Computed values

When orthorhombic CoGaLa in Pnma is calculated with r²SCAN, the calculated band-gap energy is 0.00 eV.
We ran HSE on As4Se2S3 in C2/c and found that its calculated band-gap energy is 1.37 eV.
When K2AgAuCl6 in C2/m is calculated with HSE, the calculated band-gap energy is 0.97 eV.
When Ca3Zr2O7 in Cmcm is calculated with GW (G0W0 from r2SCAN), the calculated band-gap energy is 5.77 eV.
When Ga3Al2N4P in R3m (+0.5% biaxial strain in the (10-10) plane) is calculated with v2-sregTM, the calculated band-gap energy is 0.00 eV.
We ran GW (G0W0 from r2SCAN) on cubic AlSb in F-43m and found that its calculated band-gap energy is 1.99 eV. Experimentally, it has a band gap of 1.63 eV (300 K, bulk).
We ran HSE on monoclinic BiPmRb2S4 in P2/m (remark: 4f levels left out) and found that its calculated band-gap energy is 2.72 eV.
When a tetragonal NiPd4(0 0 1) slab in I4/mmm (film thickness 9.3 Å) is calculated with GGA-PBEsol, the calculated band-gap energy is 0.00 eV.
We ran r2SCAN+rVV10 on KSi2P3 in C2/c and found that its calculated band-gap energy is 1.20 eV.
We ran HSE on CuInS2 in R3m and found that its calculated band-gap energy is 0.00 eV. Experiment gives CuInS2 (chalcopyrite, I-42d) a band gap of 1.5 eV (298 K).
We ran PBEsol+SOC on MgBeGeSiAs4 in I-4 and found that its calculated band-gap energy is 0.68 eV.
When Sc2Zr3Ti3P4 in Pmn21 (2 + 2 superlattice) is calculated with HSE, the calculated band-gap energy is 0.00 eV.
When rhombohedral Bi2Se4Sn in R-3m is calculated with r2SCAN+rVV10, the calculated band-gap energy is 0.57 eV.
When BaVS3 in C2221 is calculated with r2SCAN+D3(BJ), the calculated band-gap energy is 0.00 eV.
When TaZrC in P31m is calculated with GAM, the calculated band-gap energy is 0.00 eV.
When rhombohedral Cu4Ga2Zn3 in R-3m is calculated with r²SCAN, the calculated band-gap energy is 0.00 eV.
When orthorhombic Ir4Nb3Ru5 in Pmmm is calculated with GGA-PBEsol, the calculated band-gap energy is 0.00 eV.
We ran HSE on rhombohedral As2FrPa in R-3m and found that its calculated band-gap energy is 1.80 eV.
We ran HSE on AgPuTe2 in P-421m and found that its calculated band-gap energy is 1.22 eV.
We ran HSE on rhombohedral AsBiSb2 in R3m and found that its calculated band-gap energy is 0.00 eV.
We ran r2SCAN+U on rhombohedral KO8P2U in R-3 and found that its calculated band-gap energy is 2.71 eV.
When ZnIr2Te4 in Fd-3m is calculated with HSE, the calculated band-gap energy is 1.04 eV.
When double perovskite CoFeLa2O6 in R-3 (under uniaxial strain of -1.5% in the [0001] direction) is calculated with HSE, the calculated band-gap energy is 2.94 eV.
When a (110)-oriented film of AlMnPt2 (approximately 12 Å thick) is calculated with HSE (remark: not the ground state), the calculated band-gap energy is 0.00 eV.
When BaSr3Zn2 in C2/m is calculated with r²SCAN, the calculated band-gap energy is 0.00 eV.
We ran HSE on monoclinic Ca4GeI4 in C2/m and found that its calculated band-gap energy is 1.11 eV.
We ran HSE on orthorhombic OY in Fddd and found that its calculated band-gap energy is 0.00 eV.
When a rhombohedral AlBaPdZn(11-20) slab in R3m (film thickness 8.7 Å) is calculated with HSE, the calculated band-gap energy is 0.00 eV.
When triclinic EuFeO7P2 in P-1 is calculated with HSE, the calculated band-gap energy is 2.26 eV.
We ran r²SCAN on monoclinic NiSbSi in P21/c and found that its calculated band-gap energy is 0.00 eV.
When orthorhombic Cd2Se3Zn in Imm2 is calculated with HSE, the calculated band-gap energy is 1.71 eV. Experimentally, Cd2Se3Zn (alloy, P63mc) has a band gap of 1.99 eV (295 K, photoluminescence).
When orthorhombic HgMg2S3 in Fdd2 is calculated with HSE, the calculated band-gap energy is 2.75 eV.